DFT results

A tin-for-indium substitution (SnIn) in InAl3Sb4 in P-43m was studied in r2SCAN+rVV10 with HSE06 band edges (remark: further charges may be stable), where its transition level (+1/−1) above E_v equals 1.45 eV and its transition level (+1/−1) below E_c equals 0.05 eV.
Within Boltzmann equation in r2SCAN+rVV10, Tl2MgSnTe4 in I-42m is found to have an off-diagonal fraction κ_OD/κ_L at room temperature (BTE, r2SCAN) of 19.11 %, a lattice thermal conductivity anisotropy κ_max/κ_min at room temperature (dispersion-corrected r2SCAN) of 2.07, a smallest principal value of the lattice thermal conductivity tensor at room temperature from r²SCAN with van der Waals interactions of 0.28 W/(m K), a mean relative phonon linewidth at room temperature (dispersion-corrected r2SCAN) of 7.0 % and a lattice thermal conductivity (κ_xx + κ_yy + κ_zz)/3 at room temperature (r2SCAN, BTE) of 0.37 W/(m K).
skutterudite CoAs3 (at 600 K) was studied in r2SCAN meta-GGA, where its frequency ω at which the normalized cumulative κ_L of 100 nm grains reaches 50% equals 83 cm-1 and its frequency ω at which the normalized cumulative κ_L of 100 nm grains reaches 90% equals 205 cm-1.
Within r2SCAN meta-GGA, FeON in I4/mmm is found to have an average second-order on-site IFC of Fe atoms of 175 N/m, an average second-order on-site IFC of O atoms of 141 N/m and an average second-order on-site IFC of N atoms of 611 N/m.
α-NbO2 in I41/a was studied in r2SCAN+D3(BJ)-ATM, where its average volume per atom equals 11.7 A^3/atom. Measurements on it find a volume of 11.68 Å³/atom (diffraction).
Within r2SCAN+rVV10, CrPSe3S (11-1) in C2/m (top layer Se, then Se, P and Cr) is found to have an atom-projected moment m of the Cr atoms closest to the surface of 2.78 μ_B.
Ta3Ag (001) in C2/m was studied in r2SCAN meta-GGA, where its surface energy γ equals 1.10 J m-2.
Within r2SCAN meta-GGA, the (100) surface of InAl2N3 in Cmc21 (ending in Al over N, from the bulk band edges) is found to have a surface IP of 5.97 eV.
Y4SbAsTe2 in P2/m was studied in r2SCAN+rVV10 (remark: metallic, and in good metals electrons carry most of the heat), where its bulk-to-shear modulus ratio equals 1.65, its v_l equals 4.59 km s⁻¹, its speed of sound (transverse waves) equals 2.66 km s⁻¹, its average sound velocity equals 2.95 km s⁻¹, its θ_D equals 289 K and its amorphous limit of the lattice thermal conductivity equals 0.60 W/(m K).
Within r2SCAN meta-GGA, FrY(SeO4)2 in P-3 is found to have an average volume per atom of 19.8 A^3/atom.
Within r2SCAN meta-GGA, RbOH·H2O in Cmc21 is found to have a maximum e_33 over all directions of 0.18 C/m2, a largest longitudinal piezoelectric modulus d of 4.5 pC/N, a maximum shear piezoelectric coefficient d of 6.8 pC/N, a max. longitudinal piezo voltage constant g of 94.7 mV m/N, a largest squared electromechanical coupling coefficient for thickness vibration of 1.4 % and a k²_max (thickness-shear mode) of 1.5 %.
Mg2In6Sn in C2/m was studied in r2SCAN meta-GGA, where its EFG tensor eigenvalue V_zz for Mg equals 0.46 ×10²¹ V/m², its EFG asymmetry parameter η at the Mg site equals 0.76, its size of the Mg NMR quadrupolar coupling C_Q equals 2.21 MHz, its highest zero-field quadrupole resonance frequency of the Mg nuclei equals 0.607 MHz, its EFG tensor eigenvalue V_zz for Sn equals -9.50 ×10²¹ V/m² and its EFG asymmetry parameter η at the Sn site equals 0.22.
Within TM, ZrTi2SSe5 in Cm is found to have a density of states within about 0.2 eV of the Fermi energy of 0.151 states/eV per atom.
Within r2SCAN meta-GGA, Cu3Ge15O26 in Pm (wavelength: 555, thickness: 200) is found to have a smallest principal value of ħω_p of 0.66 eV, an ω_p,mid/ω_p,max (principal values) of 0.70, an optical reflectivity at a wavelength of 555 nm of 15 %, a plasmonic FOM (−Re ε/Im ε) at 555 nm of 0.00, a CIELAB L* of 47 and a redness (a*) of 9.
Within r2SCAN meta-GGA, Ba2In6Sn in P-3m1 is found to have a size of the In NMR quadrupolar coupling C_Q of 168 MHz, a highest zero-field quadrupole resonance frequency of the In nuclei of 26.9 MHz, an EFG tensor eigenvalue V_zz for Sn of -2.06 ×10²¹ V/m² and an EFG asymmetry parameter η at the Sn site of 0.00.
YOF (0001) [R-3m]/Si2N2O (010) [Cmc2_1] was studied in r2SCAN+rVV10 with HSE06 band edges, where its E_v(YOF) - E_v(Si2N2O) equals -1.60 eV and its E_c(YOF) - E_c(Si2N2O) equals -1.59 eV.
Within HSEsol, Cd2Nb2O7 in Fd-3m is found to have a calculated lowest direct bandgap of 4.04 eV, a calculated energy gap including spin-orbit interaction of 3.53 eV, a ρ of 6.37 g/cm³ and an energy above the convex hull of competing phases of 16 meV/atom. Experimentally, it has a density of 6.2 g/cm³ (cubic).
Within r2SCAN meta-GGA, ScCo2B2 in I4/mmm is found to have an imaginary part of the interband dielectric function at 0.5 eV of 35, an imaginary part of the interband dielectric function at 0.75 eV of 27, an imaginary part of the interband dielectric function at 1 eV of 18, an imaginary part of the interband dielectric function at 1.25 eV of 19, an imaginary part of the interband dielectric function at 1.5 eV of 19 and an imaginary part of the interband dielectric function at 2 eV of 20.
KIO4 in I4_1/a was studied in r2SCAN meta-GGA, where its Froehlich coupling parameter of the electron polaron equals 3.68, its E_b (electron polaron) equals 131 meV, its e⁻ polaron eff. mass equals 1.7 m_e, its α_h equals 15.8 and its mean longitudinal optical phonon energy equals 34 meV.
Within r2SCAN meta-GGA, Mg2Ag7InSb2 in Cmmm is found to have a size of the In NMR quadrupolar coupling C_Q of 34.6 MHz, a highest zero-field quadrupole resonance frequency of the In nuclei of 5.52 MHz, an EFG tensor eigenvalue V_zz for Sb of 18.0 ×10²¹ V/m², an EFG asymmetry parameter η at the Sb site of 0.31, a size of the Sb NMR quadrupolar coupling C_Q of 236 MHz and a highest zero-field quadrupole resonance frequency of the Sb nuclei of 69.6 MHz.
K2VP2S7 in C2/m was studied in r2SCAN+rVV10, where its EFG tensor eigenvalue V_zz for K equals 0.43 ×10²¹ V/m², its EFG asymmetry parameter η at the K site equals 0.15, its size of the K NMR quadrupolar coupling C_Q equals 0.620 MHz, its highest zero-field quadrupole resonance frequency of the K nuclei equals 0.311 MHz, its EFG tensor eigenvalue V_zz for V equals -5.23 ×10²¹ V/m² and its EFG asymmetry parameter η at the V site equals 0.91.
Within DFT (PBEsol), Ho5Tl4 in P6_3/mcm is found to have an average volume per atom of 26.3 A^3/atom.
Within r2SCAN meta-GGA, Cd2Mg2SeTe3 in P3m1 is found to have an incompressibility of 41 GPa.
Within HSE06 hybrid DFT, Rb2TeI6 in Fm-3m is found to have a calculated bandgap energy of 1.71 eV. Experiment gives Rb2TeI6 (P4/mnc) an optical gap of 1.43 eV (optical).